According to HSEsol, cementite (Fe3C) (Pnma) has a spin moment of iron of 2.81 μB. According to vdW-DF-cx, elpasolite cesium sodium iron chloride has a spin moment of iron of 3.84 μB. Measurements on it find an ordered moment of 3.4 μB (for Fe, 1.5 K, neutron powder diffraction). According to PBE+D3, Fe2MnSi (Fm-3m) has a spin moment of iron of 0.56 μB and a spin moment of manganese of 2.40 μB. Experimentally, it has an ordered moment of 2.3 μB (L2_1 full Heusler, for Mn, neutron diffraction). At the BLYP level, spinel ferrous chromite shows a spin moment of iron of 3.12 μB and a spin moment of chromium of 2.41 μB. At the rVV10 level, TbIG (Ia-3d) (remark: 4f moments left out) shows a spin moment of iron of 3.50 μB. According to r2SCAN+D3, diiron arsenide (P4/nmm) has a spin moment of iron of 2.90 μB. As measured, it has an ordered moment of 1.28 μB (for Fe, neutron diffraction). At the vdW-DF2 level, tetragonal ferrous telluride shows a spin moment of iron of 2.60 μB. As measured, it has an ordered moment of 2 μB (for Fe, approximate, slightly off-stoichiometric).